Simulation summary

rock-salt BrLi (space group Fm-3m, cubic) | DFT (PBE) | volume 21 Å³ per atom [experiment: volume 20.81 Å³/atom (diffraction)]
rhombohedral AtBiO (space group R-3m, rhombohedral) | r2SCAN+rVV10 | density 9.12 g/cm³ | energy above competing phases 126 meV/atom
orthorhombic AgCsTe (space group Pmma, orthorhombic) | r2SCAN+rVV10 | density 5.16 g/cm³ | energy above competing phases 43 meV/atom | cohesive energy 2.88 eV/atom
cubic MoNb (space group Pm-3m, cubic) | DFT (PBE) | bulk modulus 216 GPa